{"formula": "SrSn(PO4)2", "sg": "C2/c", "xc": "r2SCAN", "mean Sr on-site force constant [N/m]": 91, "mean Sn on-site force constant [N/m]": 461, "mean P on-site force constant [N/m]": 1023, "mean O on-site force constant [N/m]": 353}
{"formula": "Zn2MnI6", "sg": "C2/m", "xc": "r2SCAN+U+rVV10", "energy above the convex hull [meV/atom]": 41, "theoretical density [g cm⁻³]": 4.91, "SOC-corrected formation energy [eV atom⁻¹]": -0.674}
{"formula": "UNiSn5", "sg": "P4/mmm", "xc": "PBEsol", "magnetic moment [μB/atom]": 0.33}
{"formula": "Sr2CaMgSe4", "sg": "P2/m", "case": "at 600 K", "xc": "r2SCAN+rVV10", "lattice thermal conductivity κL of an individual 100 nm crystallite along the a axis [W/(m K)]": 1.2, "κL ∥ b (within one 100 nm grain) [W/(m K)]": 1.2, "grain-interior phonon thermal conductivity parallel to c at 100 nm grain size [W/(m K)]": 1.2}
{"formula": "RhSi3P3", "sg": "P21", "xc": "r2SCAN", "bulk/shear modulus ratio": 1.43, "vl [km/s]": 7.97, "S-wave velocity VS [km/s]": 4.79, "average acoustic velocity [km/s]": 5.30, "TD [K]": 619, "amorphous limit of the lattice thermal conductivity [W/(m K)]": 1.5}
{"formula": "YCuAsO", "sg": "P4/nmm", "xc": "r2SCAN", "CIELAB lightness L*": 52, "CIELAB red-green coordinate a*": -10, "CIELAB b*": -5, "chroma C*": 11}
{"formula": "CaNi2Si2", "sg": "P4/nmm", "xc": "r2SCAN", "EFG Vzz (Ca) [×10²¹ V/m²]": 1.06, "Ca-site field-gradient asymmetry parameter": 0.00, "Ca quadrupolar coupling constant CQ (absolute value) [MHz]": 1.05, "frequency of the uppermost Ca NQR line [MHz]": 0.224}
{"formula": "amorphous Si0.79P0.21Ox", "xc": "r2SCAN+rVV10", "remark": "a learned potential made the glass", "vibrational specific heat (harmonic, T = 500 K) [J g⁻¹ K⁻¹]": 0.964, "vibrational specific heat (harmonic, T = 600 K) [J g⁻¹ K⁻¹]": 1.03}
{"formula": "CsErCdTe3", "sg": "Cmcm", "xc": "r2SCAN", "magnetic moment [μB/atom]": 0.50}
{"formula": "Tl2TbScTe4", "sg": "P2/m", "xc": "r2SCAN+rVV10", "effective mass of electrons along the crystallographic a axis [m_e]": 0.51, "electron m* (∥ b) [m_e]": 0.64, "me* (⊥ ab) [m_e]": 24}
{"formula": "WSi3C4", "sg": "Amm2", "case": "-4.5% biaxial strain in the (001) plane, other dimensions held", "xc": "PBEsol", "wavenumber of the lowest-lying optical phonon at the Brillouin zone centre (negative if imaginary) [1/cm]": 119.3}
{"formula": "Ca4AuCu", "sg": "I422", "case": "+1% biaxial strain in the (001) plane", "xc": "r2SCAN", "calculated energy gap [eV]": 0.00}
{"formula": "weberite-type Na2Te2O7", "xc": "r2SCAN", "dω/dP of the highest-frequency phonon [cm-1/GPa]": 9.6, "Gruneisen parameter of the highest phonon mode": 1.26, "minimum mode Grüneisen parameter γ_min (ω ≥ 50 cm-1)": -1.3, "K [GPa]": 111}
{"formula": "NaMgZnBeScSe5", "sg": "Pm", "xc": "r2SCAN", "V/N [Å^3/atom]": 21.4}
{"formula": "Ag2GeS3", "sg": "Cmc2_1", "case": "-3.6% uniaxial strain along [010]", "xc": "HSE06", "cell parameter a [Å]": 12.15, "lattice parameter b [Å]": 6.803, "c-axis length [Å]": 6.499, "theoretical density [g cm⁻³]": 4.753, "mean nearest-neighbour distance [Å]": 2.305, "minimum first-shell coordination distance d_min of Ag [Å]": 2.525, "experiment": "Ag2GeS3 (Cmc21): a = 11.788, b = 7.075, c = 6.343 Å (300 K, synchrotron powder XRD, on the paper's own axes); unstrained Ag2GeS3 (orthorhombic, Cmc21): density = 4.82 g/cm³ (experimental)"}
{"formula": "ordered Mg0.5Hg0.5Te", "sg": "P-4m2", "case": "-1% biaxial strain in the (001) plane", "xc": "PET-OMat-S+D3(BJ) (machine-learned potential)", "V/N [Å^3/atom]": 33.8}
{"formula": "Ba2ZnAl7", "sg": "P-4m2", "xc": "r2SCAN", "R at λ = 450 nm [%]": 63, "R at λ = 550 nm [%]": 60, "R at λ = 633 nm [%]": 59, "R at λ = 650 nm [%]": 59}
{"formula": "CuGeAsS", "sg": "R3m", "case": "Cu-site Mg (Mg(Cu)), in the growth that favours it most", "xc": "r2SCAN with HSE06 band edges", "defect formation energy at mid-gap [eV]": 0.80}
{"formula": "Mg3TiPt4", "sg": "P4/mmm", "xc": "r2SCAN", "Ti atomic magnetic moment μ(Ti) [μB]": 0.54}
{"formula": "cubic sodium bromide (100)/orthorhombic indium(I) bromide (010) junction", "xc": "r2SCAN+rVV10", "interface separation energy [J/m^2]": 0.199, "shortest nearest-neighbor distance across the interface [Å]": 3.44, "interface dipole Δ [eV]": -0.119}
{"formula": "Ti6WN8", "sg": "Fm-3m", "xc": "r2SCAN", "theoretical density [g cm⁻³]": 6.47, "E_coh [eV atom⁻¹]": 6.56, "DOS at EF [per eV per atom]": 0.45}
{"formula": "Rb2CdF2Cl2", "sg": "I4/mmm", "xc": "AM05", "CBM effective mass [m_e]": 0.49}
{"formula": "bilayer with W0.25Mo0.75Te2 on top of MoSTe", "xc": "r2SCAN+rVV10 with HSE06 band edges", "remark": "this method failed a lab check: barrier for holes", "valence band offset (MoSTe relative to W0.25Mo0.75Te2) [eV]": 0.219}
{"formula": "C10H21Si69 glass (ρ = 2.066 g/cm³)", "xc": "r2SCAN+rVV10", "remark": "a learned potential made the glass", "Young's modulus [GPa]": 92.443, "⟨CN⟩": 3.954, "mean bond length [Å]": 2.293, "formation energy [eV atom⁻¹]": 0.209, "hydrostatic pressure [GPa]": -1.152}